r²SCAN gives V₂Ca₄O₉ (space group P3̄c1, No. 165) an atomic volume of 12.4 Å³ per atom.
MACE-MPA-0+D3(BJ) (machine-learned potential) gives GaInO₃ (space group Cmc2₁, No. 36) (+0.75% uniaxial strain along [100]) an atomic volume of 12.8 Å³ per atom. Measurements on unstrained GaInO3 (P63/mmc) find a volume of 11.42 Å³/atom (diffraction).
SOGGA11 predicts that Cu₂ZrYGe₂ (space group P6̄m2, No. 187) has an atomic volume of 19.1 Å³ per atom.
SG4 gives VTa₃Hf₂C₆ (space group P3m1, No. 156) an atomic volume of 11.0 Å³ per atom.
r²SCAN gives Mn₂MgLiGeAs (space group P4mm, No. 99) an atomic volume of 17.4 Å³ per atom.
HSE gives CaAsP₂ (space group P1̄, No. 2) an atomic volume of 21.4 Å³ per atom.
GGA-PBEsol gives Ir₃Fe (space group P6₃/mmc, No. 194) (remark: not the ground state) an atomic volume of 13.4 Å³ per atom.
SevenNet-0 (machine-learned potential) gives Ga₂Ni₂Ge (space group C2/m, No. 12) an atomic volume of 14.2 Å³ per atom.
r²SCAN gives SnGa₃Ir₄Y₂ (space group P4̄m2, No. 115) an atomic volume of 18.7 Å³ per atom.
r²SCAN gives Au₇MgSr₂ (space group P4̄m2, No. 115) an atomic volume of 22.5 Å³ per atom.
r2SCAN+rVV10 gives W₂LaAs₅ (space group Pm, No. 6) an atomic volume of 20.9 Å³ per atom.
r²SCAN predicts that FeNb₆Sb₂ (space group P6̄2m, No. 189) has an atomic volume of 18.2 Å³ per atom.
r²SCAN gives Bi₂LaO₄Se (space group P4/mmm, No. 123) an atomic volume of 18.4 Å³ per atom.
r2SCAN+U predicts that ZrFeO₄ (space group I4/mcm, No. 140) has an atomic volume of 10.4 Å³ per atom.
HSE predicts that Cu₃AgPd₂ (space group P4/mmm, No. 123) has an atomic volume of 13.9 Å³ per atom.
r2SCAN+rVV10 gives AmNaRb₂Br₆ (space group Fm3̄m, No. 225) an atomic volume of 35.7 Å³ per atom.
r2SCAN+D3(BJ) gives NbKS₃ (space group R3̄, No. 148) an atomic volume of 24.8 Å³ per atom.
r²SCAN gives Sc₂Ba₃P₄ (space group Pnnm, No. 58) an atomic volume of 31.7 Å³ per atom.
r²SCAN gives Ca3CoIrO6 (space group R-3c) an atomic volume of 11.9 Å³ per atom.
PET-OMat-S (machine-learned potential) gives VLuO₃ perovskite (at 10 GPa) an atomic volume of 10.7 Å³ per atom.
r²SCAN predicts that NbHfC₂ (space group R3̄m, No. 166) has an atomic volume of 11.8 Å³ per atom.
r²SCAN gives AgBi2SbO6 (space group R3) an atomic volume of 14.7 Å³ per atom.
r²SCAN predicts that Ir₅MoV₄ (space group P4/mmm, No. 123) has an atomic volume of 13.9 Å³ per atom.
r²SCAN predicts that LuTeO₃F (space group P2₁/m, No. 11) has an atomic volume of 16.8 Å³ per atom.
GGA-PBEsol gives Sn₂CoFeLa₆ (space group I4mm, No. 107) (-3% uniaxial strain along [100]) an atomic volume of 27.5 Å³ per atom.
GGA-PBEsol predicts that Ga₂In₃As₄Sb (space group R3m, No. 160) (+1% biaxial strain in the (0001) plane) has an atomic volume of 27.6 Å³ per atom.
MACE-MPA-0 (machine-learned potential) predicts that NbTaHf₂C₄ (space group Pmm2, No. 25) has an atomic volume of 11.9 Å³ per atom.
r2SCAN+rVV10 predicts that SrPd2F6 (space group C2/m) has an atomic volume of 15.6 Å³ per atom.
GGA-PBEsol predicts that MoTaN (space group P4/nmm, No. 129) (-1% uniaxial strain along [001]) has an atomic volume of 12.1 Å³ per atom. Measurements on unstrained MoTaN (P4/nmm) find a volume of 12.34 Å³/atom (diffraction).
r²SCAN predicts that ordered Sr₀.₂₅Ca₀.₇₅Rh₂ (space group R3m, No. 160) has an atomic volume of 17.9 Å³ per atom.
vdW-DF3-opt2 gives AgKCsSb (space group Ama2, No. 40) an atomic volume of 37.3 Å³ per atom.
r2SCAN+rVV10 predicts that YKCl₄ (space group P2/c, No. 13) has an atomic volume of 29.5 Å³ per atom.